Computed values

Measurements on NaBO2 (R-3c) find a volume of 11.08 Å³/atom (diffraction). When sodium metaborate (NaBO2) (space group R-3c, no. 167) is calculated with DFT-PBEsol, the volume per atom is 11 Å³/atom. When MnMo2O4 (space group I4_1/amd, no. 141) is calculated with r2SCAN+U, the volume per atom is 13 Å³/atom. When TiRuP (space group P-62m) is calculated with DFT (r2SCAN), the volume per atom is 14 Å³/atom. We ran r2SCAN+rVV10 on Na3VO2F4 (space group P1, no. 1) (spin-restricted) and found that its volume per atom is 12 Å³/atom. We ran DFT (r2SCAN) on magnesium cyanamide (MgCN2) (space group Pnma, no. 62) and found that its volume per atom is 11 Å³/atom. Experiment gives V2MoO8 (Cmm2) a volume of 13.18 Å³/atom (diffraction). We ran r2SCAN+rVV10 on V2MoO8 (space group Pc, no. 7) and found that its volume per atom is 13 Å³/atom. We ran DFT (r2SCAN) on Mn9O8Cl2 (space group P1, no. 1) and found that its volume per atom is 14 Å³/atom. As measured, RbAuTe (P63/mmc) has a volume of 32.81 Å³/atom (diffraction). When RbAuTe (space group Cmcm) is calculated with r2SCAN+rVV10, the volume per atom is 37 Å³/atom. We ran r2SCAN+rVV10 on Na3LaSb2 (space group Pmn2_1, no. 31) and found that its volume per atom is 30 Å³/atom. When LiZnP (F-43m) is measured, the volume is 16.08 Å³/atom (diffraction). We ran DFT (r2SCAN) on lithium zinc phosphide (LiZnP) (space group P4/nmm, no. 129) and found that its volume per atom is 16 Å³/atom. Experiment gives SnSb (Fm-3m) a volume of 28.79 Å³/atom (diffraction). We ran PET-OMat-S (machine-learned potential) on rock-salt SnSb (space group Fm-3m) and found that its volume per atom is 29 Å³/atom. We ran r2SCAN+rVV10 on TlAgCd2Se4 (space group I-4) and found that its volume per atom is 29 Å³/atom. In the lab, CdSe (P63mc) at ambient pressure shows a volume of 28.05 Å³/atom (diffraction). When hexagonal cadmium selenide (pressure: 1.5 GPa) is calculated with PET-MAD-S 1.6+D3(BJ) (machine-learned potential), the volume per atom is 28 Å³/atom. We ran r2SCAN+rVV10 on K5NaO2Br2 (space group Amm2, no. 38) and found that its volume per atom is 26 Å³/atom. When Be2P2S6 (space group P-1, no. 2) is calculated with r2SCAN+rVV10, the volume per atom is 19 Å³/atom. When V3Au (Pm-3m) is measured, the volume is 15.57 Å³/atom (diffraction). We ran DFT-PBEsol on A15 V3Au (space group Pm-3n) and found that its volume per atom is 14 Å³/atom. We ran r2SCAN+rVV10 on CsCdSb (space group P63/mmc) and found that its volume per atom is 40 Å³/atom. We ran r2SCAN+rVV10 on SbSeBr (space group C2/m) (no spin) and found that its volume per atom is 29 Å³/atom. Experimentally, Mg4Ta2O9 (P-3c1) has a volume of 10.82 Å³/atom (diffraction). When corundum-type Mg4Ta2O9 is calculated with DFT (r2SCAN), the volume per atom is 11 Å³/atom. When Mg5CdTe2O12 (space group P1, no. 1) is calculated with DFT (r2SCAN), the volume per atom is 11 Å³/atom. We ran DFT-PBE on Eu2VO3Br (space group P4/nmm, no. 129) and found that its volume per atom is 18 Å³/atom. As measured, Cu (Fm-3m) has a volume of 11.81 Å³/atom (diffraction). When Cu (space group Fm-3m) is calculated with DFT-PBE, the volume per atom is 12 Å³/atom. Measurements on InGaO3 (P63/mmc) at ambient pressure find a volume of 11.42 Å³/atom (diffraction). When hexagonal InGaO3 (space group P63/mmc) (at 6 GPa) is calculated with DFT (LDA), the volume per atom is 11 Å³/atom. When Ni2PtIn3 (space group Cmmm) is calculated with DFT (r2SCAN), the volume per atom is 18 Å³/atom.